Cs3VO2S2 (Imm2), (100) surface, 9.8 Å film by PBEsol+U (remark: doubtful: it includes the strain energy of another functional's geometry) -> surface energy per unit area 0.2 J m-2
BSeF (Pm) by r2SCAN+rVV10 -> monolayer thickness between outermost atomic centers 3.81 Å, bulk interlayer spacing 5.94 Å, shortest interatomic distance between layers 2.86 Å
CN (P-6m2) by DFT-HSE06 -> mean density of states in a window of roughly ±0.2 eV centred on EF 0.117 states/eV per atom
SrCaMgP2 (Cmc2_1) by DFT-r2SCAN -> mass density 2.85 g/cc, energy relative to competing phases -16 meV/atom, cohesive energy per atom 3.74 eV atom⁻¹
Ta3Hf on a-ZrO2 by DFT-r2SCAN (remark: a learned potential made the glass; this method failed a lab check: effective work function on HfO₂) -> effective work function of the metal on the dielectric 3.87 eV
Ag2OF (P-3m1) by DFT-r2SCAN -> mass density 7.64 g/cc, energy relative to competing phases 42 meV/atom, cohesive energy per atom 2.98 eV atom⁻¹, DOS at the Fermi level 0.28 per eV per atom
Sc5P4Se (I4/m) by DFT-r2SCAN -> nearest-neighbour bond length d(Sc–P) 2.61 Å, nearest-neighbour bond length d(Sc–Se) 2.67 Å
GeSb2Te4 (R3m), temp. 300 K by r2SCAN+rVV10 -> cubic-to-harmonic force ratio in percent at classical thermal displacements 20, four-phonon scattering as a percentage of all scattering of heat-carrying phonons 9, percent of lattice heat conduction due to interband phonon tunneling 12
CaAuSb (P6_3mc) by r2SCAN-L -> volume per atom 25 Å^3/atom [observed: CaAuSb (P63/mmc): volume = 23.85 Å³/atom (diffraction)]
SrCa2As2 (P-3m1), electrons by HSE06+SOC -> Seebeck coefficient (1e+18 cm⁻³ doping, 300 K) -546 μV/K, Seebeck coefficient (1e+19 cm⁻³ doping, 300 K) -350 μV/K, Seebeck coefficient (1e+20 cm⁻³ doping, 300 K) -166 μV/K, Seebeck coefficient (1e+21 cm⁻³ doping, 300 K) -53 μV/K
SmCrS3 (Pnma), (101) slab, S termination above Sm by DFT-r2SCAN -> surface energy per unit area 0.7 J m-2
Cs2CuF4 (I4/mmm) by DFT-r2SCAN -> volume per atom 19 Å^3/atom
RbBa3BiO6 (R-3c) by DFT-r2SCAN -> energy above the convex hull 0.0 meV/atom, cohesive energy per atom 4.58 eV atom⁻¹, mass density 6.53 g/cc, DFT+SOC formation energy -2.165 eV atom⁻¹
Pb3Ti2O7 (I4/mmm), holes by HSE06+SOC -> Seebeck coefficient (1e+18 cm⁻³ doping, 300 K) 536 μV/K, Seebeck coefficient (1e+19 cm⁻³ doping, 300 K) 338 μV/K, Seebeck coefficient (1e+20 cm⁻³ doping, 300 K) 149 μV/K, Seebeck coefficient (1e+21 cm⁻³ doping, 300 K) 27 μV/K
15R-ZnS (R3m), +1.5% uniaxial strain along [0001] by DFT-r2SCAN -> direction-averaged hole mass mh (harmonic mean) 0.477 m_e, elastic strain energy 1.656 meV/atom, axial stress under uniaxial loading (tensile positive) 1.951 GPa [observed: unstrained ZnS (phase not stated): hole mass = 0.57 m_e (weighted average)]
ordered GaP0.8As0.2 (R3m) by DFT-r2SCAN (remark: without LO-TO splitting) -> maximum zone-center phonon frequency (no LO-TO splitting) 386 cm^-1
La4Os6O19 (I23), (110) surface, ending in O over La2O3 by DFT-r2SCAN -> workfunction 3.5 eV
TaVMo6 (Cmmm) by DFT-r2SCAN (remark: metallic, and in good metals electrons carry most of the heat) -> bulk-to-shear modulus ratio 2.28, longitudinal sound velocity 6.15 km s⁻¹, transverse wave speed cT 3.23 km s⁻¹, mean sound speed 3.62 km s⁻¹, Debye temp. 431 K, minimum lattice thermal conductivity 1.1 W/m·K
BaMg4Ga2Sn (P4/mmm) by DFT-r2SCAN -> volume per atom 26 Å^3/atom
CaYLiS3 (C2/m) by SevenNet-l3i5 (machine-learned potential) -> volume per atom 21 Å^3/atom
InCl3, sheet by DFT-PBEsol -> computed minimum vertical band gap 3.987 eV
TiNbPt14 (P4/mmm) by DFT-r2SCAN -> colour parameter L* 86, colour parameter a* 1, b* 2, chroma in the CIE L*a*b* colour space 3
TiAl3(112) on SiC(110) (F-43m) by r2SCAN+rVV10 -> shortest interatomic distance across the interface 2.04 Å, interfacial dipole energy -0.82 eV
Pd2AuTl (P4_2/mmc), at 4 gigapascals by DFT-PBEsol -> mean density of states in a window of roughly ±0.4 eV centred on EF 0.355 states/eV per atom
Mg3HfFe8 (R3m) by DFT-r2SCAN -> net spin moment 1.5 μB/atom
Be2InO2(PO4) (C2/c) by DFT-r2SCAN -> energy above the convex hull 81 meV/atom, cohesive energy per atom 5.51 eV atom⁻¹, mass density 3.86 g/cc
YNi4Ga8 (I4/mmm) by DFT-r2SCAN -> C_abs/V of a small sphere in water (400–700 nm) 13 μm²/μm³, C_abs/V of a small sphere in water (700–1350 nm) 5.2 μm²/μm³
Rb6HgO4 (P6_3mc) by DFT-r2SCAN -> energy above the convex hull 49 meV/atom, cohesive energy per atom 2.54 eV atom⁻¹, mass density 5.13 g/cc, DFT+SOC formation energy -1.056 eV atom⁻¹
MgB2C2 (Pnnm) by DFT-r2SCAN -> average ħω_LO 77 meV
HfSnO4 (Cmmm), oxygen interstitial (O(i)) by r2SCAN with HSE06 band edges (remark: further charges may be stable) -> charge-state transition level (0/2-) referenced to the VBM 2.61 eV, charge-state transition level (0/2-) under the CBM 1.51 eV
GeSi13 (Cm), at 0.5 GPa by GFN1-xTB (tight binding) (remark: doubtful) -> me* 0.40 m_e
double perovskite Ba2CoWO6 by r2SCAN+rVV10 -> μ_spin(Co) 2.60 Bohr magnetons [observed: ordered moment = 2 μB (cubic double perovskite, rock-salt ordered, powder, for Co, 2 K, neutron diffraction)]